DFT results

Q: What does r²SCAN+U give for Ba2AgCo3F12 (space group C2/m)?
A: The occupation n_2p per F atom is 5.7 and the occupied F 2p band center relative to the valence band maximum is -3.88 eV.

Task: estimate the r2SCAN meta-GGA result for Cu2Ni15Sr2 (space group R-3m).
Answer: DOS at the Fermi level 0.97 per eV per atom

Q: What does PBEsol+DMFT give for InNiF6 (space group R-3) (+3% uniaxial strain along [0001])?
A: The largest long-lived d-shell local moment in the paramagnetic state is 2.814 μ_B and the maximum instantaneous local moment of a d shell is 2.843 μ_B.

Task: estimate the r²SCAN+rVV10 result for HgYCsSe3 (space group Cmcm) (remark: without LO-TO splitting).
Answer: top zone-centre optical mode 207 1/cm

Q: What does r2SCAN meta-GGA give for barium stannate trihydrate (space group P21/c)?
A: The occupation n_2p per O atom is 5.1, the occupied O 2p band center relative to the valence band maximum is -2.03 eV, the occupation n_1s per H atom is 0.3 and the occupied H 1s band center relative to the valence band maximum is -4.86 eV.

Q: What does r2SCAN meta-GGA give for CuPtLa2 (space group Pmc21)?
A: The EFG Vzz (Cu) is -3.97 ×10²¹ V/m², the (Vxx − Vyy)/Vzz at the Cu site is 0.83, the modulus of the copper nuclear quadrupole coupling e²Qq/h is 21.1 MHz and the highest Cu NQR frequency is 11.7 MHz.

Q: What does r²SCAN+rVV10 give for hexagonal Ru(0001) with a monoclinic ZrTe3(001) overlayer?
A: The work of interfacial separation is 1.83 J/m², the shortest distance across the interface is 2.65 Å and the contact potential difference Φ(ZrTe3) − Φ(Ru) is -0.127 eV.

Q: What does HSE06+D3 give for cubic silicon hexaboride (remark: D3 may have made this false)?
A: The atomic volume is 9.7 Å³ per atom.
Measurements on SiB6 (Pm-3m) find a volume of 10.06 Å³/atom (diffraction).

Task: estimate the r2SCAN meta-GGA result for paired Al-on-Sc and Sc-on-Al antisites in L21 AlPd2Sc (charge: 0).
Answer: close anti-site pair energy 0.92 eV

Task: estimate the HSE06 hybrid DFT result for NbCrAlO6 (space group P42nm).
Answer: calculated smallest direct gap 1.66 eV

Task: estimate the DD-RSH-CAM result for NaSrLaBr6 (space group P3).
Answer: calculated widest DOS gap near the Fermi level EF 6.457 eV and calculated HOMO-LUMO gap 6.457 eV

Task: estimate the HSE06 hybrid DFT result for interstitial H (H(i)) diffusion in α-quartz silicon(IV) oxide (charge state +1) (remark: this method missed its lab check).
Answer: E_mig for diffusion along [0 0 1] 0.31 eV

Q: What does r²SCAN+rVV10 give for Ca2SnBi (space group P4/mmm)?
A: The spectral width of the hyperbolic regime is 0.82 eV and the absorptive part ε2 of the interband dielectric function averaged from 800 to 2500 nm is 8.9.

Q: What does r2SCAN meta-GGA give for Cu2AgTlF8 (space group I422)?
A: The energy above the convex hull is 1 meV per atom, the cohesive energy is 3.44 eV atom⁻¹, the ρ is 6.41 g/cm3 and the E_form (SOC) is -1.776 eV atom⁻¹.

Task: estimate the r²SCAN+rVV10 result for Ba2ZnSi2S7 (space group C2/c).
Answer: per-axis rms displacement of Ba atoms from equilibrium at 298 K 0.116 Å, per-axis rms displacement of Zn atoms from equilibrium at 298 K 0.108 Å, per-axis rms displacement of Si atoms from equilibrium at 298 K 0.095 Å and per-axis rms displacement of S atoms from equilibrium at 298 K 0.111 Å

Task: estimate the DFT-LDA result for AgSbS (space group C2/m) (remark: doubtful: it relaxed to a cell whose proportions differ from the given one's by over 8%).
Answer: atomic volume 22.1 Å³ per atom

Q: What does HSE06 hybrid DFT give for CaRb6Cl8 (space group R-3)?
A: The calculated VBM–CBM gap is 6.22 eV.

Task: estimate the r2SCAN meta-GGA result for CePd2Si2 (space group I4/mmm).
Answer: log-log slope of magnetic moment versus volume 1.54 and bulk modulus under hydrostatic loading 124 GPa

Task: estimate the rMS-RPBEl result for neutral antisite Ag on the Cu sublattice (AgCu) (14-fold site) in Al8Cu3Ag2 (space group Cmmm) (supercell size: 26 atoms).
Answer: mean density of states in a window of roughly ±0.4 eV centred on EF 0.252 states/eV per atom

Task: estimate the HSE06 hybrid DFT result for wurtzite CdS (space group P63mc) (+1% biaxial strain in the (11-20) plane).
Answer: calculated VBM–CBM gap 2.07 eV
When unstrained CdS (hexagonal, P63mc) is measured, the band gap is 2.42 eV.

Task: estimate the r²SCAN+rVV10 result for Y2(CO3)2(C2O4)·2H2O (space group Cmcm) (remark: has imaginary modes).
Answer: largest imaginary phonon frequency -61 1/cm, maximum phonon frequency 3584 1/cm and ωLO,max at Γ 3582 1/cm

Task: estimate the HSE06 hybrid DFT result for KGeSb (space group R3m).
Answer: calculated VBM–CBM gap 0.86 eV

Q: What does r²SCAN+rVV10 give for a SnPrNaSe3(10-1) slab (space group C2)?
A: The specific surface energy is 0.42 J/m².

Task: estimate the r2SCAN meta-GGA result for an excess electron self-trapped as a small polaron in PtGeSe (space group Pca21) (remark: no self-trapped carrier was found).
Answer: self-trapping energy 0.00 eV